Calculated properties

Calculations on GaAlPSb (P3m1) with PET-OMAD-S (machine-learned potential) yield a S_298.15 of 123.20 J/(mol K).
In the lab, Os (P63/mmc) at ambient pressure shows a heat capacity of 24.69 J/(mol K) (298.15 K, assessment of calorimetric data). In the lab, Os (close-packed, P63/mmc) at ambient pressure shows a Grüneisen parameter of 2. In the lab, Os (hcp, P63/mmc) at ambient pressure shows a linear thermal expansion coefficient of 4.6 10⁻⁶/K (273 to 373 K) and a linear thermal expansion coefficient of 4.9 10⁻⁶/K (in the basal plane). In the lab, Os (hexagonal, P63/mmc) at ambient pressure shows a linear thermal expansion coefficient of 5.75 10⁻⁶/K (along c, 298 K). Calculations on Os (P63/mmc) (at 6 GPa) with PBE yield a min. optical phonon freq. at Γ (imag. as negative) of 165.0 cm^-1, a mean coefficient of linear thermal expansion at T = 300 K of 4.708 ppm/°C, an α_⊥c(300 K) of 4.201 ppm/°C, an α_c at 300 K of 5.721 ppm/°C, a Grüneisen parameter at 300 K of 2.174 and a heat capacity at constant pressure (300 K) of 24.25 J/(mol K).
When CdGa2S4 (I-4) at ambient pressure is measured, the heat capacity is 162 J/(mol K) (300 K) and the standard entropy is 226.1 J/(mol K) (298 K, heat capacity integration). With PET-OMAD-S (machine-learned potential), we obtain for cadmium thiogallate (CdGa2S4) (at 6 GPa) a min. optical phonon freq. at Γ (imag. as negative) of 81.37 cm^-1, a mean coefficient of linear thermal expansion at T = 300 K of 6.071 ppm/°C, a Grüneisen parameter at 300 K of 0.648, a heat capacity at constant pressure (300 K) of 155.19 J/(mol K) and a S_298.15 of 204.54 J/(mol K).
With PBEsol, harmonic, we obtain for trigonal Li3NdSb2 (P-3m1) a phonon entropy at 298 K calculated with the PBEsol functional of 190.2 J/(mol K), a PBEsol frequency of the softest cell-doubling mode (negative values denote imaginary modes) of 43 cm^-1, a highest zone-centre vibrational frequency in PBEsol neglecting LO–TO splitting of 392 cm^-1, a mean vibrational frequency calculated with the PBEsol functional of 203 cm^-1, a ZPE (PBEsol) of 37.8 meV atom⁻¹ and an edge ratio ν_high/ν_low of the lowest-frequency vibrational band gap calculated with PBEsol (1 if no gap opens) of 1.39.